Formula & Space group & System & Method & Cell volume per atom [Å^3/atom] & experiment \\
\hline
monoclinic RbNaPbO3 & C2/c & - & r2SCAN+rVV10 & 17 & - \\
cubic KI (potassium iodide) & Fm-3m & - & rSCAN & 45 & volume 44.09 Å³/atom (diffraction) \\
SiC & Imm2 & - & LDA & 11 & SiC (R3m): volume 10.33 Å³/atom (diffraction) \\
tetragonal K2TiAt2I4 & P4/mnc & - & r2SCAN+rVV10 & 39 & - \\
Sc2InBiO6 & Cm & - & LDA & 12 & - \\
chalcopyrite cadmium germanium diphosphide & - & - & r2SCAN & 22 & volume 22.15 Å³/atom (diffraction) \\
rhombohedral BaBi7Te2 & R-3m & - & r2SCAN+rVV10 & 36 & - \\
B1 lead sulphide & - & +1.2% (001) biaxial strain & r2SCAN & 27 & unstrained PbS (Fm-3m): volume 25.86 Å³/atom (120 K, diffraction) \\
RbBaLuF6 & P-6 & - & r2SCAN & 15 & - \\
tetragonal LaC2 & I4/mmm & -1% biaxial strain in the (001) plane & PBEsol & 16 & unstrained LaC2 (I4/mmm): volume 16.95 Å³/atom (diffraction) \\
tetragonal Ru4NiSi10 & I4/m & - & PBE & 14 & - \\
cubic C (carbon) & Fd-3m & - & PBEsol & 6 & volume 5.67 Å³/atom (313 K, diffraction) \\
rhombohedral ScAlN2 & R3m & -0.5% [1-100] uniaxial strain & PBEsol & 12 & - \\
orthorhombic BeSiN2 (beryllium silicon nitride) & Cmmm & - & r2SCAN & 9 & BeSiN2 (Pna21): volume 8.36 Å³/atom (diffraction) \\
rhombohedral AgSnSb3Te3 & R3m & - & LDA & 28 & - \\
RuVN2 & P-6m2 & - & r2SCAN & 9 & - \\